At the DFT (r2SCAN) level, Y5Co3 (I4/mcm) shows an average volume per atom of 23.1 Å³/atom.

According to r²SCAN+rVV10, bismuth tungsten oxide (Bi2WO7) (P2, monoclinic) has an average volume per atom of 14.4 Å³/atom.

According to DFT (r2SCAN), Cr2RhIr intermetallic (Cmmm, orthorhombic) has an average volume per atom of 13.6 Å³/atom.

According to DFT (r2SCAN), ZrZnIn intermetallic (Amm2, orthorhombic) has an average volume per atom of 19.7 Å³/atom.

According to r²SCAN+rVV10, barium copper silicide (Ba2CuSi3) (P6/mmm, hexagonal) has an average volume per atom of 24.9 Å³/atom.

According to optB86b-vdW, CuBi2 intermetallic (P-3m1, trigonal) (non-spin-polarized) has an average volume per atom of 26.8 Å³/atom.

At the DFT (r2SCAN) level, ruthenium gallium boride (Ru2GaB2) (I4/mmm, tetragonal) shows an average volume per atom of 10.8 Å³/atom.

At the hybrid DFT (HSE06) level, tantalum niobium nitride (TaNbN2) (Fmmm, orthorhombic) shows an average volume per atom of 12.6 Å³/atom.

At the r²SCAN+rVV10 level, C15H16ClNO2S (P-1, triclinic) shows an average volume per atom of 9.3 Å³/atom.

According to DFT (r2SCAN), K2LiTlCl6 (Fm-3m) has an average volume per atom of 26.6 Å³/atom.

According to PET-OMAD-S (machine-learned potential), lanthanum ruthenium iridium phosphide (LaRuIrP2) (I-4m2, tetragonal) has an average volume per atom of 17.1 Å³/atom.

At the r²SCAN+rVV10 level, Ag2AuGeTe4 (I-42m, tetragonal) shows an average volume per atom of 30.2 Å³/atom.

According to DFT (r2SCAN), SrCa3Pt4 intermetallic (P4/mmm, tetragonal) has an average volume per atom of 21.8 Å³/atom.

According to BEEF-vdW, Ti2AlC MAX phase (P63/mmc) has an average volume per atom of 13.9 Å³/atom.

According to DFT-PBEsol, TiHfZr2 intermetallic (P4/mmm, tetragonal) has an average volume per atom of 20.7 Å³/atom.

At the DFT-PBEsol level, WSi2C3 (Imm2, orthorhombic) (+0.75% axial strain in the [001] direction) shows an average volume per atom of 11.2 Å³/atom.

According to LAK, NaCl-type yttrium monoarsenide has an average volume per atom of 25.6 Å³/atom. As measured, YAs (Fm-3m) has a volume of 24.21 Å³/atom (diffraction).

At the hybrid DFT (HSE06) level, V4CrFe (P4/mmm) (+2% biaxial strain in the (001) plane) shows an average volume per atom of 12.3 Å³/atom.

At the B3LYP level, K3B6O10Br (R3m, rhombohedral) shows an average volume per atom of 13.5 Å³/atom. When K3B6O10Br (R3m) is measured, the volume is 13.08 Å³/atom (293 K, diffraction).

At the PBEsol+D3 level, C6F8O4 (P-1, triclinic) (pressure: 4.5 GPa) shows an average volume per atom of 9.5 Å³/atom.

At the hybrid DFT (HSE06) level, Pt3ZnGa2 (P4/mmm) shows an average volume per atom of 14.7 Å³/atom.

According to r²SCAN+rVV10, yttrium indium bromide (YIn4Br7) (C2/m, monoclinic) has an average volume per atom of 33.4 Å³/atom.

According to r²SCAN+rVV10, scandium aluminum niobium telluride (ScAlNb2Te6) (Cm, monoclinic) has an average volume per atom of 28.5 Å³/atom.

At the DFT-PBEsol level, Ba2CaS3 (P-3m1) shows an average volume per atom of 28.4 Å³/atom.